Simulation summary

Calculations on Nb2S (P4/mmm) with rev-vdW-DF2 yield an E_form of -0.69 eV per atom.
Calculations on Cu2InGaO4 (R-3m) (superlattice with 1/1 periodicity) with PBEsol yield an E_form of -1.25 eV per atom.
Calculations on Cu3InTe4 (P-4m2) with r2SCAN+rVV10 yield an E_form of -0.17 eV per atom.
With r2SCAN, we obtain for AgBiZnO4 (Imma) an E_form of -0.90 eV per atom.
Calculations on Ta2WMo (Fm-3m) with HSE06 yield an E_form of -0.15 eV per atom.
Calculations on Ba4MgCd (P4/mmm) with LAK (remark: doubtful: it includes the strain energy of another functional's geometry) yield an E_form of -0.14 eV per atom.
Calculations on K2HgCl4 (Pbam) with r2SCAN+rVV10 yield an E_form of -1.69 eV per atom.
With LAK, we obtain for C14 YOs2 (P63/mmc) an E_form of -0.34 eV per atom. As measured, YOs2 (P63/mmc) has a formation enthalpy of -74.4 kJ/mol, or -0.257 eV/atom (powder, direct synthesis calorimetry at 1473 K).
With r2SCAN+rVV10, we obtain for Bi2GeSe4 (R3m) an E_form of -0.34 eV per atom.
Calculations on bixbyite Dy2O3 with LAK yield an E_form of -3.88 eV per atom. As measured, Dy2O3 (Ia-3) has a formation enthalpy of -445.2 kcal/mol (298 K).
With r2SCAN+rVV10, we obtain for RbBBr4 (Pmn2_1) an E_form of -1.06 eV per atom.
With PBEsol, we obtain for Hf2PdAu3 (P4mm) an E_form of -0.73 eV per atom.
With r2SCAN, we obtain for Pu2Rh3Al (R-3m) an E_form of -0.84 eV per atom.
Calculations on RuRh2Pt (I4/mmm) with r2SCAN+SOC yield an E_form of -0.01 eV per atom.
With r2SCAN, we obtain for Mg8Au2Ga (C2/m) an E_form of -0.33 eV per atom.
With r2SCAN, we obtain for MgMn6Ge6 (Cmmm) an E_form of -0.13 eV per atom.